First-principles data

## diopside (CaMgSi2O6), Si vacancy (VSi)
r2SCAN with HSE06 band edges results
unpaired-electron count n_unp at a net charge of +2: 0.00
unpaired-electron count n_unp at a net charge of +1: 1
unpaired-electron count n_unp at a net charge of 0: 2
unpaired-electron count n_unp at a net charge of -1: 1
unpaired-electron count n_unp at a net charge of -2: 0.00
unpaired-electron count n_unp at a net charge of -3: 1

## tetragonal Hg2GeSe4 [I-4]
HSE06 results
calculated band gap: 1.24 eV
lab value: band gap = 1.17 eV (powder, UV-vis diffuse reflectance)

## BaCaTe2 [C2/m]
r2SCAN+rVV10 results
bulk elastic modulus: 36 GPa

## monoclinic La4SbAsS2 [P2/m]
r2SCAN+rVV10 results
density of states at the Fermi energy: 0.40 per eV per atom